First-principles data

CdPbC₄N₄S₄ in C2 / r2SCAN (remark: doubtful: it relaxed to a cell whose proportions differ from the given one's by over 8%) / formation energy: 0.04 eV per atom
layered perovskite K₂SrTa₂O₇ / r2SCAN / shear modulus: 61.1 GPa / Young's modulus: 155 GPa / Poisson ratio: 0.27 / density: 6.16 g/cm³ / hydrostatic bulk modulus: 104 GPa / universal anisotropy index: 1.9
HfSiS in P4/nmm / r2SCAN / unscreened plasma energy of free electrons: 2.82 eV / least unscreened plasma energy over polarisations: 1.24 eV / lowest plasmon: 20.94 eV / sunlight absorbed by an opaque piece: 54 % / daylight through a 10 nm film: 34 % / width of hyperbolic range: 0.35 eV
cubic Sb₂O₃ / r2SCAN / calculated band gap: 3.67 eV; vs experiment: optical gap 4.0 eV (roughly, for indirect transitions, at an unstated temperature, by optical measurements)
ScMn₂Pd₉ in P4/mmm / r2SCAN / electrons per atom (filled shells, Sc 3d): 1.7 / band centre from the Fermi level (filled shells, Sc 3d): -2.68 eV / electrons per atom (filled shells, Mn 3d): 5.4 / band centre from the Fermi level (filled shells, Mn 3d): -2.95 eV / electrons per atom (filled shells, Pd 4d): 9.4 / band centre from the Fermi level (filled shells, Pd 4d): -2.71 eV
Tl₃Np₂TiS₆ in C2/m / r2SCAN / magnetisation: 0.34 T
Fe₃Sn in Pmmn / r2SCAN / electrons per atom (filled shells, Fe 3d): 6.8 / band centre from the Fermi level (filled shells, Fe 3d): -2.80 eV / electrons per atom (filled shells, Sn 5s): 1.5 / band centre from the Fermi level (filled shells, Sn 5s): -8.55 eV / electrons per atom (filled shells, Sn 5p): 3.3 / band centre from the Fermi level (filled shells, Sn 5p): -4.06 eV
Sc₅BTe₄ in I4/m / r2SCAN / nearest neighbours (Sc–B): 2.35 Å / nearest neighbours (Sc–Te): 2.91 Å